## Cu3PS4 (space group Pmn21)
HSE06 hybrid DFT results
calculated least direct gap: 2.34 eV

## MoSi₃C₄ (space group P3m1)
PET-OMAD-S (machine-learned potential) results
elastic constant C44: 83.93 GPa
Poisson's ratio (Hill average): 0.272
longitudinal speed of sound in a polycrystal: 9.179 km/s
transverse speed of sound in a polycrystal: 5.137 km/s
elastic Debye temperature: 767.6 K

## LiBa2TcO6 (space group Fm-3m)
r²SCAN, of the electrons alone results
refractive index: 2.216
birefringence: 0.000

## KCaF3 (space group Pnma)
DFT (PBE) results
density: 2.62 g/cm³
energy above competing phases: -18 meV/atom
cohesive energy: 4.71 eV/atom
experimental value: KCaF3 (Pnma): density = 2.67 g/cm³ (single crystal, laser host, lightly Yb-doped)

## beta′-CuZn, pressurized to 12 GPa
r2SCAN meta-GGA results
volume: 12 Å³ per atom
experimental value: CuZn (Pm-3m) at ambient pressure: volume = 12.77 Å³/atom (diffraction)

## IrPb (space group P6₃/mmc)
DFT (PBE) results
density: 15.31 g/cm³
energy above competing phases: 290 meV/atom
cohesive energy: 4.85 eV/atom
states at Fermi level: 0.53 per eV per atom

## B2NP (space group Cm), +0.75% uniaxial strain along [010]
r²SCAN+D3(BJ) results
lattice constant a: 5.733 Å
lattice constant b: 2.779 Å
lattice constant c: 4.948 Å
density: 2.866 g/cm³
mean distance to the nearest neighbour: 1.618 Å
shortest distance from N to its first shell of neighbours: 1.524 Å

## Ba3CaOCl6 (space group P63mc)
r²SCAN+rVV10 results
calculated least direct gap: 5.24 eV

## NaBaOI (space group P4/nmm)
r²SCAN+rVV10 results
static dielectric constant: 9

## Zn₅Se₄I₂ (space group P-4m2)
r2SCAN meta-GGA results
density-of-states mass of the electrons: 0.18 mₑ
electron mass in the lightest direction: 0.18 mₑ
electron mass in the heaviest direction: 0.22 mₑ
electrons' distance to the next band at their edge: 1.25 eV
density-of-states mass of the holes: 4.15 mₑ
hole mass in the lightest direction: 0.90 mₑ

## KCu(OH)2 (space group P21/c)
HSE06 hybrid DFT results
calculated band gap: 4.0 eV

## Na2Te2O7 (space group Imma)
an optimally tuned hybrid (PBE-based) results
tuned share of exact exchange at short range: 28.3 %
spread of the Wannier function that it's tuned on: 0.90 Å²